DFT results

Calculations on rhombohedral PaPm₃Cs₃S₈ (space group R-3m, #166) with r2SCAN+rVV10 yield a m*_DOS (electrons) of 0.41 m0, a NC (300 K) of 6.6e+18 cm⁻³, an energy distance to the next-lowest conduction band with the same spin orientation of 0.27 eV, a spin splitting between the conduction band edges of 0.07 eV, a valence-band density-of-states effective mass of 8.3 m0 and a 300 K effective density of valence-band states NV of 6e+20 cm⁻³.
Calculations on Fe2CoAl (space group Immm) with DFT (r2SCAN) yield a bandwidth of hyperbolic dispersion of 0.00 eV and a mean imaginary dielectric constant ε₂ due to interband transitions at wavelengths of 800 to 2500 nm of 22.
With DFT (r2SCAN), we obtain for monoclinic WTi₃B₄ (space group Pm, #6) a real part of the dielectric function at 633 nm of 7.9 and an imaginary permittivity ε″ at 633 nm of 20.
With DFT (r2SCAN), we obtain for orthorhombic FeSbP (space group Pmn2₁, #31) a cell volume per atom of 16.1 Å^3/atom.
With DFT (r2SCAN), we obtain for LiTh2Ir4Si3 (space group P-4m2) a Li-site Vzz of 0.09 ×10²¹ V/m², a η of the EFG at Li of 0.00, a Li quadrupolar coupling constant CQ (absolute value) of 0.083 MHz, a highest-frequency Li NQR line of 0.042 MHz and a Th-site Vzz of -22.4 ×10²¹ V/m².
Calculations on Mn_Si in a-SiN₁.₃₃₃ (arithmetic mean over sites) with hybrid DFT (HSE06) (remark: this method missed its lab check in oxides; a learned potential made the glass) yield an Et − EV, vertical transition +1 → 0 of 1.19 eV, a vertical CTL (+1 → 0) depth from the CBM of 3.02 eV, an Et − EV, vertical transition 0 → -1 of 2.08 eV, a vertical CTL (0 → -1) depth from the CBM of 2.13 eV, an Et − EV, vertical transition -1 → 0 of 0.45 eV and a vertical CTL (-1 → 0) depth from the CBM of 3.76 eV.
Calculations on a-Ta₁₅.₉Bi₉.₆Ti₃.₈Nb₂.₅O₆₈.₂ with r2SCAN+rVV10 (remark: a learned potential made the glass) yield a Cahill–Pohl κ_min at 300 K of 0.65 W/mK, a high-temperature amorphous limit of thermal conductivity (Cahill–Pohl) of 0.69 W/mK, a longitudinal sound velocity of 3.50 km/s and a shear wave velocity of 1.91 km/s.
With DFT (r2SCAN), we obtain for sudburyite (palladium monoantimonide) (remark: metallic, and in good metals electrons carry most of the heat) an electronic part of the thermal conductivity at 300 K derived from the electrical resistivity via the W–F law of 50 W/mK, a Pugh ratio (K/G) of 3.47, a P-wave velocity VP of 4.17 km/s, a shear-wave speed cs of 1.90 km/s, a mean acoustic wave velocity of 2.14 km/s, a T_Debye of 233 K and a minimum lattice thermal conductivity of 0.59 W/mK.
With DFT (r2SCAN), we obtain for orthorhombic Ga₃Au₉Ca₂ (space group C222, #21) a calculated band gap of 0.00 eV.
Calculations on bismuthinite (bismuth sulphide) (space group Pnma, #62) (cell and ions relaxed in r2SCAN+rVV10) with evGW0 yield a calculated band gap of 2.02 eV. As measured, Bi2S3 (Pnma) has a band gap of 1.3 eV (orthorhombic).
Calculations on monoclinic NpCe₂Li₃S₆ (space group C2/m, #12) with DFT (r2SCAN) yield a calculated Eg (direct) of 0.65 eV and a calculated fundamental gap including spin–orbit effects of 0.59 eV.
Calculations on rhombohedral MoTaC₂ (space group R-3m, #166) with DFT (r2SCAN) yield a theoretical density of 11.63 g/cc, an energy above the convex hull of competing phases of 157 meV per atom, a cohesive energy Ec of 7.47 eV per atom and a density of states at the Fermi level of 0.43 per eV per atom.
With HISS, we obtain for tetragonal BeO (beryllium monoxide) (space group P4₂/mnm, #136) (+4.5% axial strain along [100] at fixed cross-section) a calculated band gap of 9.90 eV. In experiments on unstrained BeO (P63mc), the band gap is 10.4 eV.
With DFT (r2SCAN), we obtain for tetragonal Ga₄Pt₅Pd₄ (space group I4/m, #87) a C16 of -4.8 GPa.
Calculations on tetragonal AgMnCaP (space group P4/nmm, #129) with DFT (r2SCAN) yield an enthalpy of formation of -0.65 eV per atom.
With DFT (r2SCAN), we obtain for rhombohedral U₃AlRb₂O₁₂ (space group R-3m, #166) a calculated band gap of 0.00 eV.
Calculations on tetragonal ordered In₀.₈Al₀.₂P (space group I-4m2, #119) with hybrid DFT (HSE06) yield a calculated smallest valence-to-conduction band gap at the same k-point of 1.830 eV. Experiment gives In0.8Al0.2P (P63mc) a band gap of 1.8 eV (nanostructure, 300 K, broad cathodoluminescence peak assigned to the shell).
Calculations on monoclinic C₈H₉NO₂ (space group P2₁/c, #14) with r2SCAN+rVV10 shifted to the HSE06 gap yield a n∞ of 1.83, a clamped-ion dielectric permittivity ε(∞) of 3.35, an index of refraction at 589 nm of 1.90, a long-wavelength Δn of 0.442, a birefringence Δn at 589 nm of 0.515 and an Abbe number of 15.
Calculations on orthorhombic RbIO₃ (rubidium iodate) (space group Pmn2₁, #31) with DFT (r2SCAN) yield a mean electronic dielectric constant ε∞ of 3.319 and a long-wavelength refractive index n∞ averaged over polarisation directions of 1.822.
With hybrid DFT (HSE06), we obtain for monoclinic In₂K₂S₃Te (space group C2, #5) a lattice constant a of 11.85 Å, a b-axis length of 7.223 Å, a unit-cell parameter c of 7.430 Å, a theoretical density of 3.393 g/cc, a mean nearest-neighbor separation of 2.669 Å and a conventional unit-cell parameter β of 125.1 degrees.
Calculations on monoclinic SnAg₂BaF₈ (space group P2/m, #10) with DFT (r2SCAN) yield a Pugh ratio (K/G) of 3.10, a P-wave velocity VP of 3.35 km/s, a shear-wave speed cs of 1.59 km/s, a mean acoustic wave velocity of 1.79 km/s, a T_Debye of 211 K and a minimum lattice thermal conductivity of 0.57 W/mK.
Calculations on trigonal SnInCaH (space group P3m1, #156) with PET-MAD-S 1.6 (machine-learned potential) yield a lowest q = 0 optical phonon frequency ν_opt (minus sign if imaginary) of 89.42 cm⁻¹.
With hybrid DFT (HSE06), we obtain for monoclinic VSrRbSe₄ (space group P2₁/m, #11) a calculated Eg (direct) of 1.92 eV and a calculated fundamental gap including spin–orbit effects of 1.84 eV.
Calculations on tetragonal RhRu₂Ta (space group P4/mmm, #123) with DFT (r2SCAN) yield a mean imaginary dielectric constant ε₂ due to interband transitions at wavelengths of 800 to 2500 nm of 41.